- Na2NiTiO4 [Pmma], element: Na: r2SCAN+U energy above hull (E_hull) of the Na-free host framework 224 meV/atom
- Y2Cr2O7 [I41/a]: r2SCAN+U volume 11.2 Å³/atom
- NaScS2 [R-3m]: r2SCAN+rVV10 mass per unit volume 2.76 g/cm3, signed distance to the hull of all other phases (positive above) -174 meV/atom, cohesive energy Ec 4.91 eV atom⁻¹
- LiBaSF [P4/nmm]: DFT-HSE06 calculated energy gap 4.61 eV
- Na3HS [Pm-3m]: rev-vdW-DF2 volume 17.0 Å³/atom
- BiSc2S3Br3 [P21/m]: r2SCAN+rVV10 volume 27.2 Å³/atom
- FeRuSb4 [P2/m]: DFT-r2SCAN volume 21.1 Å³/atom
- ZrWN [P4/nmm]: DFT-PBEsol lowest Γ-point phonon frequency excluding acoustic modes (imaginary reported as negative) 24.28 cm^-1
- Li3Co2O5 [C2]: r2SCAN+U highest magnetic moment on any atom 0.92 μ_B, μ0M 0.00 T, E(lowest non-FM order) − E(FM) -2 meV per magnetic atom
- NiSnF6 [R-3]: DFT-r2SCAN mass per unit volume 4.70 g/cm3, signed distance to the hull of all other phases (positive above) -69 meV/atom, cohesive energy Ec 4.20 eV atom⁻¹
- K2WBr6 [I4/m]: r2SCAN+U magnetic moment per atom 0.00 μB per atom
- LiCo3CrS5 [R-3m]: DFT-r2SCAN magnetic moment per atom 0.00 μB per atom
- InCrF6 [R-3]: r2SCAN+U heat of formation -2.94 eV atom⁻¹
- TaNbC [P3m1]: DFT-PBE volume 14.0 Å³/atom
- P2O3S2 [C2], gap: G0W0: the Bethe-Salpeter equation (on r2SCAN's bands) BSE-calculated electron–hole binding energy of the lowest-lying spin-singlet exciton 1.711 eV, energy offset ΔE of the lowest optically bright exciton from the lowest singlet state 208 meV, energy spacing from the lowest singlet exciton (S1) to the first nondark one 0.000 meV, total oscillator strength of the lowest bright exciton 0.21 per nm³, oscillator strength of the first bright exciton along its strongest polarization direction 0.6 per nm³, exciton singlet–triplet splitting 743.7 meV
- purple plague (AuAl2), -0.8% equibiaxial strain in (110): DFT-PBEsol lowest Γ-point phonon frequency excluding acoustic modes (imaginary reported as negative) 230.7 cm^-1, electron-phonon coupling constant λ 0.327, 300 K electron mean free path 18.86 nm
- Mo3Ag [Pm-3m]: PET-OMAD-S (machine-learned potential) bulk modulus B 231 GPa
- Pt2Si [I4/mmm]: DFT-PBEsol phonon-limited basal-plane resistivity at 300 K 4.698 μΩ·cm, ρph(300 K) along c 3.502 μΩ·cm, electron-phonon coupling constant λ 0.262, 300 K electron mean free path 35.88 nm; vs measured: Pt2Si (I4/mmm): resistivity 35.2 μΩ cm (film, 295 K, four-point probe)
- YPd2Sn [Fm-3m]: DFT-PBEsol heat of formation -0.90 eV atom⁻¹
- Ca3Ni2BN4 [P-4m2]: DFT-r2SCAN heat of formation -0.88 eV atom⁻¹
- In3AsTe3 [Pm]: DFT-HSE06 volume 34.2 Å³/atom
- ordered Sc0.5Al0.5N [P3m1], -1.5% equibiaxial strain in (0001): DFT-PBE reciprocal of the direction-averaged inverse hole effective mass 2.585 m₀, energy difference ΔE with respect to the unstrained lattice 4.371 meV/atom, mean in-plane normal stress in the tension-positive convention -3.721 GPa
- CuAl [P213]: DFT-PBEsol lowest Γ-point phonon frequency excluding acoustic modes (imaginary reported as negative) 80.71 cm^-1
- LaMgPb [P-62m]: DFT-r2SCAN heat of formation -0.56 eV atom⁻¹
- spinel Na2MoO4: DFT-r2SCAN volume 13.3 Å³/atom; vs measured: volume 13.50 Å³/atom (298 K, diffraction)
- SnO, 2D slab: DFT-PBE valence band maximum below the vacuum level 5.06 eV
- NaNCO [R3m]: DFT-PBEsol reciprocal of the direction-averaged inverse hole effective mass 2.442 m₀
- Ru5Pt [R32]: SevenNet-l3i5 (machine-learned potential) arithmetic mean of the Voigt and Reuss shear moduli 71.63 GPa, Hill Young's modulus EH 198.4 GPa, c11 362.7 GPa, c12 236.6 GPa, c13 239.7 GPa, c33 437.9 GPa
- cubic AlP, -1.5% equibiaxial strain in (001): HSE06@PBE calculated lowest direct bandgap 4.237 eV; vs measured: unstrained AlP (zincblende, F-43m): smallest direct gap 3.63 eV (4 K, optical)
- NbBeB [Pmma]: DFT-r2SCAN mass per unit volume 6.17 g/cm3, signed distance to the hull of all other phases (positive above) 94 meV/atom, cohesive energy Ec 6.10 eV atom⁻¹, density of states at the Fermi energy 0.12 per eV per atom
- LuYAl2O6 [Imm2]: r2SCAN+D3(BJ) static dielectric constant κ 24.6
- zinc-blende BeS [F-43m]: GW (G₀W₀@LDA) calculated lowest direct bandgap 7.288 eV